{"formula": "CrPt4NiP", "sg": "P4/mmm", "xc": "GGA-PBEsol", "cell volume per atom [A^3/atom]": 14}
{"formula": "UPt3", "sg": "No. 221", "xc": "r2SCAN meta-GGA", "cell volume per atom [A^3/atom]": 18, "experiment": "UPt3 (P63/mmc): volume = 17.62 Å³/atom (diffraction)"}
{"formula": "Ir3Cu5", "sg": "P4mm", "xc": "r2SCAN meta-GGA", "cell volume per atom [A^3/atom]": 13}
{"formula": "UIrGe", "sg": "No. 62", "xc": "r2SCAN meta-GGA", "cell volume per atom [A^3/atom]": 19}
{"formula": "tetragonal platinous oxide", "xc": "r2SCAN meta-GGA", "cell volume per atom [A^3/atom]": 13, "experiment": "volume = 12.34 Å³/atom (diffraction)"}
{"formula": "Ag5BiO5", "sg": "No. 12", "xc": "r2SCAN meta-GGA", "cell volume per atom [A^3/atom]": 15}
{"formula": "CdZn2SSe2", "sg": "Cm", "xc": "r2SCAN meta-GGA", "cell volume per atom [A^3/atom]": 23}
{"formula": "PVO4", "sg": "I41/amd", "xc": "r2SCAN meta-GGA", "cell volume per atom [A^3/atom]": 10, "experiment": "PVO4 (Cmcm): volume = 10.65 Å³/atom (diffraction)"}
{"formula": "K2Bi8Se13", "sg": "No. 12", "xc": "r2SCAN+rVV10", "cell volume per atom [A^3/atom]": 30}
{"formula": "PrPt5", "sg": "No. 191", "xc": "GGA-PBEsol", "cell volume per atom [A^3/atom]": 18, "experiment": "volume = 18.10 Å³/atom (diffraction)"}
{"formula": "Y3Mg3Pd2Pt", "sg": "No. 189", "xc": "r2SCAN meta-GGA", "cell volume per atom [A^3/atom]": 22}
{"formula": "HfTi3N2", "sg": "Amm2", "xc": "r2SCAN meta-GGA", "cell volume per atom [A^3/atom]": 13}
{"formula": "Li3CuS2", "sg": "No. 122", "xc": "HSE06 hybrid DFT", "cell volume per atom [A^3/atom]": 15}
{"formula": "Ba3B2N4", "sg": "P212121", "xc": "HSE06 hybrid DFT", "cell volume per atom [A^3/atom]": 19, "experiment": "volume = 19.25 Å³/atom (diffraction)"}
{"formula": "Y3Se2", "sg": "No. 164", "xc": "r2SCAN+rVV10", "cell volume per atom [A^3/atom]": 26}
{"formula": "D03 Fe3Ga", "sg": "No. 225", "xc": "GGA-PBEsol", "cell volume per atom [A^3/atom]": 12, "experiment": "Fe3Ga (Pm-3m): volume = 12.67 Å³/atom (diffraction)"}
{"formula": "Sr2YAgSe4", "sg": "No. 10", "case": "under 8 GPa", "xc": "vdW-DF-cx", "cell volume per atom [A^3/atom]": 24}
{"formula": "FrVTeO6", "sg": "No. 74", "xc": "r2SCAN meta-GGA", "cell volume per atom [A^3/atom]": 14}
{"formula": "AmO2(IO3)2", "sg": "No. 14", "xc": "r2SCAN+rVV10", "cell volume per atom [A^3/atom]": 16}
{"formula": "GeNiSi", "sg": "No. 62", "xc": "GGA-PBEsol", "cell volume per atom [A^3/atom]": 14}
{"formula": "Rb3AcNb2O8", "sg": "P-3m1", "xc": "r2SCAN meta-GGA", "cell volume per atom [A^3/atom]": 21}
{"formula": "Mg7S5SeTe", "sg": "No. 160", "xc": "GGA-PBEsol", "cell volume per atom [A^3/atom]": 19}
{"formula": "SrLa2WO7", "sg": "P21/c", "xc": "r2SCAN meta-GGA", "cell volume per atom [A^3/atom]": 14}
{"formula": "Pd7In", "sg": "No. 225", "xc": "revTPSS", "cell volume per atom [A^3/atom]": 15}